anti-bixbyite magnesium nitride | evGW0 from r2SCAN | E_g^dir (evGW₀) 3.44 eV [measured: band gap 2.8 eV]
chalcopyrite zinc tin phosphide [I-42d, No. 122] | evGW0 from r2SCAN | E_g^dir (evGW₀) 1.80 eV [measured: band gap 1.66 eV]